Computed values

HSE06 predicts that a substitutional F impurity at the O site in amorphous Ga2O3 (mean across sites, Fermi energy at the valence band edge, with molecular F2 and molecular O2 as reference states) (remark: this method failed its lab check; a learned potential made the glass; only 2 of 6 sites gave a value; the carrier often lies away from the defect) has a formation energy E^f[X^q] at q = 0 of 1.34 eV. r2SCAN shifted to the HSE06 gap+SOC gives Cs2MgI3Br (Immm, orthorhombic) a refractive index at 589 nm for light polarized along a of 1.87, a b-axis refractive index at 589 nm of 1.90 and a RI at 589 nm (along c) of 1.91. r2SCAN+rVV10 predicts that CsRb4CuO2Se (P4/mmm) has a volume of 31.6 Å3/atom. r2SCAN+rVV10 predicts that Cu2Hg2O5 (Pna21) has a magnetic moment of 0.00 Bohr magnetons per atom. r2SCAN predicts that SrTeO3 (P21/c) has a Sr root mean square displacement (1D RMSD) at 298 K of 0.094 Å, a Te root mean square displacement (1D RMSD) at 298 K of 0.087 Å and an O root mean square displacement (1D RMSD) at 298 K of 0.121 Å. r2SCAN gives Co3Ru (P-6m2, hexagonal) a shear modulus of elasticity of 112 GPa and an elastic modulus (E) of 292 GPa. HSE06 gives the complex formed by a substitutional In impurity at the Hf site and a substitutional Zr impurity at the Hf site in monoclinic hafnium dioxide (P2_1/c, monoclinic) a binding energy for (In_Hf-Zr_Hf)^0 formed from In_Hf^0 + Zr_Hf^0 (energy released on pairing) of 0.01 eV and a binding energy for (In_Hf-Zr_Hf)^-1 formed from In_Hf^-1 + Zr_Hf^0 (energy released on pairing) of 0.02 eV. HSE06 predicts that SrZrN2 (R-3m, rhombohedral) has a theoretical minimum vertical gap between the valence and conduction bands of 1.72 eV, a theoretical E_gap with SO coupling of 1.13 eV, a D_calc of 5.95 g cm⁻³ and a decomposition energy (negative if stable) of 11 meV per atom. r2SCAN predicts that TaVRu (P4/nmm) has a N(E_F) including spin-orbit coupling of 0.55 per eV per atom and an E_coh (SOC) of 6.42 eV atom⁻¹. r2SCAN predicts that GaSiO3 (P-31m, trigonal) (shear strain of +2.25% between the [0001] and [11-20] directions) has a strain energy of 0.795 meV per atom and a stress in shear of 0.992 GPa. PBEsol gives ScVSb (I4/mmm) a B_0 of 112 GPa. r2SCAN gives Ba10(PO4)6S (P-3, trigonal) a volume of 17.1 Å3/atom. Experiment gives it a volume of 17.00 Å³/atom (diffraction). r2SCAN with HSE06 band edges gives the Sc3In/SiGe(001) contact (remark: this method failed its lab check) a Φ_Bn of 0.28 eV and a Φ_Bp of 0.75 eV. LDA predicts that CaCdSe2 (R-3m, rhombohedral) (lattice parameters set to CaMgSe2 values) has a theoretical direct gap E_g,dir of 1.836 eV. r2SCAN+rVV10 shifted to the HSE06 gap predicts that NbSeCl3 (P2/c, monoclinic) has a theoretical absorption edge offset above E_g of 0.36 eV, a threshold energy for direct absorption of 10 per micrometer of 3.09 eV, an α at 589 nm (direct transitions only) of 0.28 per μm and an ideal solar cell efficiency η (thickness L = 0.5 μm, direct absorption) of 13.5 %. HSE12s predicts that Al4P3As (R-3m) has a volume of 16.4 Å3/atom. r2SCAN+rVV10 predicts that C14H14BrNO5 (P2_1, monoclinic) has an absolute value of eQV_zz/h at the bromine nucleus of 538 MHz and a highest ν_NQR(Br) of 269 MHz. HSE06 with r2SCAN's spin-orbit shift predicts that a PtSeS/Mo0.5W0.5Se2 heterobilayer has a theoretical band gap of the bottom layer of 1.76 eV and a theoretical band gap of the top layer of 2.11 eV. G0W0@r2SCAN predicts that zinc indium telluride (I-4, tetragonal) (lattice parameters and atomic positions from r2SCAN+rVV10) has a theoretical minimum vertical gap between the valence and conduction bands of 1.94 eV. Measurements on it find a smallest direct gap of 1.87 eV (reflectivity). HSE06 predicts that RbK2AgF6 (P2_1/c, monoclinic) has a theoretical energy gap of 2.91 eV. r2SCAN+rVV10 predicts that NbRhTe5 (Cmcm, orthorhombic) has a CIELAB lightness L* of 71, a color coordinate a* of 0.00, a b* of -1 and a CIE 1976 a,b chroma of 1. r2SCAN predicts that TaMnAl2 (P4mm) has an absorption cross section per particle volume (C_abs/V) for a small sphere immersed in water, 400 to 700 nm of 6.1 μm²/μm³ and an absorption cross section per particle volume (C_abs/V) for a small sphere immersed in water, 700 to 1350 nm of 2.1 μm²/μm³. r2SCAN and r2SCAN+rVV10 gives ordered CdSe0.75S0.25 (Pmn2_1, orthorhombic) a refractive index for light polarized along the a axis of 2.467, a n (E ∥ b) of 2.465 and an index of refraction for c-polarized light of 2.486. In experiments on CdSe0.75S0.25 (alloy, P63mc), the refractive index is 2.38 (film, transmission). r2SCAN gives Ti6InSb (Pm-3, cubic) a formation energy of -0.32 eV atom⁻¹.